Computed values

1. Cs3Mg2F7 (I4/mmm): a hybrid's calculation of manganese's light (HSE06 ΔSCF on r²SCAN+U's structure, scaled to measurement) Mn²⁺ emission energy 2.231 eV